Q: What does r2SCANh give for CdTiO3 in Pna21 (remark: without LO-TO splitting)?
A: The highest Γ-point phonon frequency is 803 cm-1.
Experiment gives CdTiO3 (R-3) a highest zone-centre phonon of 694 cm⁻¹ (powder, Raman spectroscopy).